Within SevenNet-l3i5 (machine-learned potential), LaMo$_{2}$NSi$_{2}$ (I4/mmm, no. 139) is found to have a lowest ω$_{opt}$(Γ) (< 0 if imaginary) of -42.65 cm^-1. Ca$_{2}$PtRh$_{3}$Si$_{4}$ (P-4m2, no. 115) was studied in r2SCAN, where its bandwidth of hyperbolic dispersion equals 0.00 eV and its mean imaginary dielectric constant ε₂ due to interband transitions at wavelengths of 800 to 2500 nm equals 47. Within r2SCAN, Ge$_{2}$La$_{6}$Ni (P-62m, no. 189) is found to have a bare Drude plasma energy of 2.27 eV, a lowest plasmon energy ħω_pl of 11.69 eV, a plasmonic quality factor −ε$_{1}$/ε$_{2}$ at 633 nm of 0.09, a solar absorptivity of the opaque material of 40 %, a VLT (10 nm film) of 24 % and a bandwidth of hyperbolic dispersion of 0.00 eV. Ba$_{2}$Cu$_{3}$NaS$_{5}$ (C2/m, no. 12) was studied in r2SCAN, where its C$_{44}$ equals 21.6 GPa, its C$_{55}$ equals 31.7 GPa, its C$_{66}$ equals 37.6 GPa, its C$_{15}$ equals -2.1 GPa, its C$_{25}$ equals 2.2 GPa and its C$_{35}$ equals -2.4 GPa. HfSc$_{3}$Se$_{8}$Tl$_{3}$ (R-3m, no. 166) was studied in r2SCAN+rVV10, where its V$_{zz}$(Tl) equals -8.71 ×10²¹ V/m², its EFG asymmetry parameter η at the Tl site equals 0.05, its V$_{zz}$(Sc) equals -0.41 ×10²¹ V/m², its EFG asymmetry parameter η at the Sc site equals 0.52, its magnitude of C$_{Q}$(Sc) equals 2.19 MHz and its highest ν$_{NQR}$(Sc) equals 0.456 MHz. Within r2SCAN, B$_{2}$Pt$_{2}$Rh$_{3}$ (C2/m, no. 12) is found to have a total magnetic moment per atom of 0.1 Bohr magnetons per atom. Within r2SCAN, full-Heusler AlCo$_{2}$Fe is found to have a shear modulus G of 120 GPa, an E-modulus of 302 GPa, a Poisson ratio (ν) of 0.25, a mass density of 7.36 g/cm³, an incompressibility K of 205 GPa and a universal anisotropy index A^U of 0.75. Within r2SCAN with HSE06 band edges, the La$_{3}$Ru–a-Al$_{2}$O$_{3}$ interface (remark: a learned potential made the glass; doubtful) is found to have a p-type Schottky barrier height of 4.964 eV. Within r2SCAN+U+rVV10, Br$_{8}$Co$_{2}$CsLa (R-3, no. 148) is found to have a magnitude of C$_{Q}$(La) of 7.31 MHz, a highest ν$_{NQR}$(La) of 1.57 MHz, a V$_{zz}$(Co) of 0.77 ×10²¹ V/m², an EFG asymmetry parameter η at the Co site of 0.00, a magnitude of C$_{Q}$(Co) of 7.81 MHz and a highest ν$_{NQR}$(Co) of 1.67 MHz. Within r2SCAN+rVV10, ScSbTe3 (Pnma) (at 300 K) is found to have a 50% thermal conductivity accumulation frequency of 30 cm^-1 and a 90% thermal conductivity accumulation frequency of 80 cm^-1. MgN$_{4}$Nb$_{2}$Sc (P2/m, no. 10) was studied in r2SCAN, where its mean Bader basin volume V$_{Bader}$ of Mg equals 4.6 Å3, its mean Bader basin volume V$_{Bader}$ of Sc equals 8.5 Å3, its mean Bader basin volume V$_{Bader}$ of Nb equals 10.8 Å3 and its mean Bader basin volume V$_{Bader}$ of N equals 12.7 Å3. Within r2SCAN, FeNi$_{2}$Pt$_{3}$ (Cmmm, no. 65) is found to have a spontaneous magnetization of 0.91 T and an electron spin polarisation at ε$_{F}$ of -57 %. Cu$_{2}$Ni$_{5}$Ti (I4/mmm, no. 139) (-0.8% biaxial strain in the (001) plane) was studied in r2SCAN, where its volume per atom equals 11 Å3/atom. Within HSE06+D3, CdMg$_{4}$Te$_{5}$ (I4/m, no. 87) is found to have a total magnetic moment per atom of 0.0 Bohr magnetons per atom. Within r2SCAN with HSE06 band edges, the ScFe$_{2}$–ZnO(10-10) interface (remark: this method failed its lab check) is found to have an n-type Schottky barrier height of -0.55 eV and a p-type Schottky barrier height of 3.05 eV. Within LDA, AgAl$_{4}$Ni$_{2}$Rh (P4/mmm, no. 123) is found to have a computed bandgap energy of 0.0 eV. Within AFQMC on cohesion (with the RPA's size correction), ZnGa2GeN4 (I-42m) is found to have a cohesive energy from auxiliary-field quantum Monte Carlo of 4.351 eV/atom and a ratio of the correlation contribution to the total cohesive energy of 48 %. Within a hybrid's calculation of manganese's light (HSE06 ΔSCF on r2SCAN+U's structure, scaled to measurement), BaCaGa$_{4}$O$_{8}$ (Imm2, no. 44) is found to have a photon energy of Mn(II) emission of 1.768 eV. Within r2SCAN+SOC, alpha-B$_{5}$CsO$_{8}$ is found to have an energy separation of the spin-split valence bands of 0.00 meV, an α (VB spin splitting) of 0.00 eV Å, a SOC-induced conduction-band spin splitting of 0.00 meV and a spin-splitting parameter α of the conduction band of 0.00 eV Å. Hg$_{3}$Sb$_{2}$Se$_{3}$ (R3m, no. 160) was studied in r2SCAN+D4, where its ΔH$_{f}$ equals -0.1 eV/atom. A N$_{\mathrm{S}}$ center in CuS$_{2}$Y (Pnma, no. 62) (site 4c at 0.3 0.25 0.26, in the growth that favours it most) was studied in r2SCAN with HSE06 band edges (remark: further charges may be stable), where its formation energy with the Fermi level at midgap equals 1.84 eV. Within r2SCAN, Ru$_{2}$Y$_{3}$ (P6$_{3}$/m, no. 176) is found to have a real part ε$_{1}$ of the complex permittivity for 633 nm light of 0.08 and an Im(ε) at 633 nm of 23. IrPtRhV (Pmmm, no. 47) was studied in r2SCAN+SOC, where its V orbital magnetic moment (spin quantization axis along a) equals 0.007 μ_B. Within optB88-vdW, C$_{2}$Nb$_{4}$PZn (P-6m2, no. 187) is found to have a DOS near E$_{F}$ (about ±0.4 eV) of 0.334 states/eV per atom.